{"formula": "AuInSn2", "sg": "No. 63", "xc": "r2SCAN", "Sn 5s PDOS per atom integrated over occupied states": 1.6, "mean energy of the filled tin 5s states measured from the Fermi level [eV]": -6.84, "Sn 5p PDOS per atom integrated over occupied states": 2.5, "mean energy of the filled tin 5p states measured from the Fermi level [eV]": -3.21}
{"formula": "Bi2MgO6", "sg": "P42/mnm", "xc": "HSE06", "computed smallest direct gap [eV]": 1.04, "lab value": "optical gap 1.8 eV (at an unstated temperature, on a degenerate n-type polycrystal)"}
{"formula": "GeSiSe3", "sg": "P-31m", "xc": "r2SCAN+rVV10", "width of the hyperbolic region [eV]": 0.08, "⟨ε_2^inter⟩ (800–2500 nm)": 4.9}
{"formula": "CsLiGaF5", "sg": "C2/c", "xc": "HSE06", "computed bandgap energy [eV]": 8.4}